Calculated properties

Ti5MnRh4 (No. 123) was studied in PBEsol+DMFT, where its electronic heat capacity coefficient γ equals 19.61 mJ/(mol K²).

Within PBEsol+DMFT, TiS (No. 187) is found to have an electronic heat capacity coefficient γ of 0.868 mJ/(mol K²).

In the lab, SiC (phase not stated) at ambient pressure shows a standard entropy of 16.61 J/(mol K) (298.15 K). Within PET-OMAD-S (machine-learned potential), 4H-SiC (P63mc) (at 2.5 GPa) is found to have an entropy at 298.15 K of 17.188 J/(mol K).

Within r2SCAN+rVV10, non-crystalline gallium-germanium-tellurium (26 at.% Ga, 12 at.% Ge and 62 at.% Te) (remark: a learned potential made the glass) is found to have a vibrational entropy at 300 K of 5.38 k_B per atom and a zero-point energy of 21.9 meV/atom.

CaIrSn (No. 129) was studied in DFT-r2SCAN, where its energy above hull equals 27 meV/atom, its cohesive energy equals 4.77 eV/atom, its states at Fermi level equals 0.46 per eV per atom, its unenhanced Sommerfeld coefficient equals 3.24 mJ/(mol K²), its density equals 8.41 g/cm³ and its formation energy with spin-orbit coupling equals -0.597 eV/atom.

Sr2CuZn4Ge3 (No. 115) was studied in DFT-r2SCAN, where its energy above hull equals 47 meV/atom, its cohesive energy equals 2.88 eV/atom, its states at Fermi level equals 0.27 per eV per atom, its unenhanced Sommerfeld coefficient equals 6.5 mJ/(mol K²) and its density equals 6.11 g/cm³.

Within DFT-r2SCAN, Nb4GeB2P (No. 187) is found to have an energy above hull of 68 meV/atom, a cohesive energy of 6.43 eV/atom, a states at Fermi level of 0.39 per eV per atom, an unenhanced Sommerfeld coefficient of 7.28 mJ/(mol K²) and a density of 7.09 g/cm³.

NbRhAs (No. 62) was studied in DFT-r2SCAN, where its energy above hull equals 19 meV/atom, its cohesive energy equals 5.58 eV/atom, its states at Fermi level equals 0.60 per eV per atom, its unenhanced Sommerfeld coefficient equals 4.29 mJ/(mol K²) and its density equals 9.73 g/cm³.

Ca2MgGa3Al4 (No. 115) was studied in DFT-r2SCAN, where its energy above hull equals 44 meV/atom, its cohesive energy equals 3.20 eV/atom, its states at Fermi level equals 0.22 per eV per atom, its unenhanced Sommerfeld coefficient equals 5.3 mJ/(mol K²) and its density equals 3.39 g/cm³.

Within DFT-r2SCAN, doubly substituted Cu3Sn (Cu → Au at 15 of 30 Cu sites, Sn → In at 2 of 10 Sn sites) (remark: it fails the test of stability) is found to have a volume change on forming from the elements of -5.29 %, a heat of formation of -0.0436 eV/atom and an energy above competing phases of 0.080 eV/atom.

Experimentally, PdTe (P63/mmc) has a Sommerfeld coefficient of 6.3 mJ/(mol K²) (below 10 K, from the heat capacity, on a polycrystal). hexagonal PdTe was studied in r2SCAN with the coupling to phonons, where its Sommerfeld coefficient γ in r2SCAN equals 6.22 mJ/(mol K²).

Sn6AsSe3S2 (C2/m) was studied in r2SCAN+rVV10, where its energy above hull equals 69 meV/atom, its cohesive energy equals 3.54 eV/atom, its states at Fermi level equals 0.28 per eV per atom, its unenhanced Sommerfeld coefficient equals 7.9 mJ/(mol K²), its density equals 5.97 g/cm³ and its formation energy with spin-orbit coupling equals -0.350 eV/atom.